| crystal | space group | theory | remark | B0 [GPa] | experimental value |
|---|---|---|---|---|---|
| Mn-Fe compound MnFe8 | Fmmm | r2SCAN | - | 130 | - |
| VSeTe | C2/m | PET-OMat-S (machine-learned potential) | doubtful: it relaxed to a cell whose proportions differ from the given one's by over 8% | 10 | - |
| ruthenium sulfide (RuS2) | Pnnm | r2SCAN | - | 172 | - |
| yttrium iridium boride (Y2IrB6) | Pbam | r2SCAN | - | 207 | - |
| Pd-Cu-Zn compound Pd2CuZn | P4/mmm | r2SCAN | - | 169 | - |
| PaO2 | Fm-3m | r2SCAN | - | 220 | - |
| ErAu2In | Fm-3m | PBEsol | - | 112 | - |
| Sc4Ge2C | I4/mmm | r2SCAN | - | 97 | - |
| BaLa4Cu4FeO13 | P4/m | r2SCAN+U | - | 145 | - |
| strontium silver silicide (Sr2AgSi2) | C2/m | r2SCAN | - | 45 | - |
| U-Ni-Al compound UNi2Al3 | P6/mmm | r2SCAN | - | 126 | bulk modulus = 150 GPa (powder, 295 K, synchrotron XRD in diamond anvil cell) |
| strontium copper fluoride (SrCuF4) | I41/a | r2SCAN | - | 66 | - |